Calculated properties

| crystal | space group | case | theory | remark | result | lab value |
|---|---|---|---|---|---|---|
| monoclinic Ca2Mn3O8 | C2/m | - | PBE+U | not the ground state | largest single-site spin moment (m_max) 3.111 Bohr magnetons | ordered moment 2 μB (for Mn, 4 K, neutron powder diffraction) |
| tetragonal MnCr2O2F4 | P4_2/mnm | - | a learned potential, on a structure that the potential relaxed and DFT didn't | - | volume of the MLFF-optimized structure without DFT optimization 11.15 Å^3/atom; ΔE_f with both energy and relaxation from an ML potential instead of DFT -2.627 eV/atom; energy relative to competing phases from a machine-learning potential, on a geometry optimized with the potential but not with DFT 101 meV per atom | - |
| hexagonal CuIr | P-6m2 | - | LDA | doubtful | average Fermi velocity 3.108 10⁵ m/s | - |
| orthorhombic SnGeS2 | Pmc2_1 | 2D sheet, thickness 1 layer | rev-vdW-DF2 | - | cleaving energy 0.5 J/m² | - |